Simulation summary

Calculations on TlHg (Pm-3m) with LDA (VWN) yield a near-Fermi-level density of states (DOS, window half-width ≈ 0.2 eV) of 0.498 states/eV per atom and a mean Fermi velocity ⟨vF⟩ of 11.51 10⁵ m/s.
Calculations on Bi₃O₄At (P4/mmm) with r²SCAN yield a ΔE(VB1–VB2) of 0.52 eV.
Calculations on PtCaGe (P6₃/mmc) with GAM (remark: doubtful: it relaxed to a cell whose proportions differ from the given one's by over 8%) yield a volume per atom of 21.6 Å3/atom. Measurements on PtCaGe (Pnma) find a volume of 19.59 Å³/atom (diffraction).
With r2SCAN+rVV10, we obtain for C₁₂H₈INO₂ (Fdd2) a c-axis hole effective mass of 0.61 m_e and a hole effective mass along a of 1.6 m_e.
With HSE06, we obtain for a configurationally random alloy of Sb₂S₁.₁₂₅Se₁.₈₇₅ (Pnma) a bandgap calculated with spin–orbit coupling (SOC) of 1.54 eV, a calculated lowest direct bandgap of 1.74 eV and a calculated bowing constant of the band gap of 0.14 eV.
With BLYP+D3, we obtain for BaKI₂Br (P4/mmm) (at 1.5 GPa) a volume per atom of 49.2 Å3/atom.
With r²SCAN, we obtain for cation-ordered wurtzite WZn₃N₄(010) surface (top layer Zn₂N₂, then ZnWN) an energy of filled surface states above the top of the valence band of 0.17 eV and a half the trace of the surface stress tensor (tensile positive) of -1.2 N/m.
Calculations on MgCu₂O₄ (I4₁/amd) with r2SCAN+U yield a formation enthalpy of -1.23 eV per atom.
Calculations on ScY₂Mg₃(110) surface (P4/mmm) (10.4 Å thick film) with PBEsol yield an E_surf of 1.07 J/m^2.
With r²SCAN, we obtain for M'-LuTaO4 (P2/c) (-2% biaxial strain in the (100) plane) a harmonic mean of the directional hole effective masses of 1.835 m_e, a strain-induced change in total energy of 9.786 meV/atom and a mean biaxial stress (tension positive) of -6.035 GPa.
With G0W0@HSE06 with spin-orbit coupling, we obtain for Bi₂Te₃ (bismuth telluride) (C2/m) an E_inv (G0W0, negative for inverted bands) of 0.43 eV, a G₀W₀ margin of the topological class of 0.43 eV and a persistent inversion energy in the single-shot GW approximation of 0.43 eV.
Calculations on SnAg₂CaS₄ (I-42m) with r2SCAN+rVV10 and r2SCAN yield a largest squared electromechanical coupling factor for thickness-shear vibration of 17.6 %, a largest thin-film piezoelectric coefficient e31,f of 0.68 C/m2 and a highest piezoelectric harvester figure of merit of 5.8 GPa.
Calculations on AlAu₃Hf (Pm-3m) with r²SCAN yield an ε1 at 633 nm of -8.0 and an optical dielectric constant (imaginary part, 633 nm) of 10.
Calculations on interstitial tantalum (Taᵢ) in M'-yttrium tantalate with r2SCAN with HSE06 band edges yield an unpaired electron count at charge +5 of 0.00, an unpaired electron count at charge +4 of 1, an unpaired electron count at charge +3 of 0.00, an unpaired electron count at charge +2 of 1, an unpaired electron count at charge +1 of 0.00 and an unpaired electron count at charge 0 of 1.
Calculations on MnMoAs₂ (Pmn2₁) with HSE06 yield a calculated VBM–CBM gap of 0.00 eV.
Calculations on Zr₄SiC₂ (P6₃/mmc) with r²SCAN yield a crystal density of 5.92 g/cm^3, a formation energy ΔEcp relative to the most competing phases of 178 meV/atom, an E_coh per atom of 6.86 eV per atom and a density of states at the Fermi level of 0.43 per eV per atom.